First-principles data

Within r2SCAN+rVV10 shifted to the HSE06 gap, trigonal NaMgSnCl6 (sodium magnesium tin chloride) (space group No. 163) is found to have a refractive index n (λ → ∞) of 1.85, an optical dielectric constant of 3.42, an optical constant n at 589 nm of 1.91, a birefringence Δn at long wavelengths of 0.042, a 589 nm birefringence of 0.049 and a direct-transition absorption onset at α = 1 × 10⁴ cm⁻¹ of 3.40 eV.
Within r2SCAN+rVV10, the ZrGe2(001) [Cmcm]/NiS(11-20) [R3m] interface is found to have a separation work of 1.71 J/m2, a shortest interatomic distance across the interface of 2.33 Å and a ΔΦ (ZrGe2 relative to NiS) of -1.44 eV.
Within DFT-r2SCAN, Sr2Ga3Ge (space group Pmm2) is found to have a Vzz(Ge) of -3.40 ×10²¹ V/m², a η of the EFG at Ge of 0.79, an absolute value of the nuclear quadrupole coupling constant of germanium of 16.1 MHz and a highest-frequency Ge NQR line of 2.55 MHz.
As measured, unstrained Zr3N4 (I-43d) has a volume of 10.94 Å³/atom (diffraction). Within DFT-r2SCAN, c-Zr3N4 (space group No. 220) (biaxially strained by -1% in the (001) plane) is found to have a cell volume per atom of 11.0 Å³ per atom.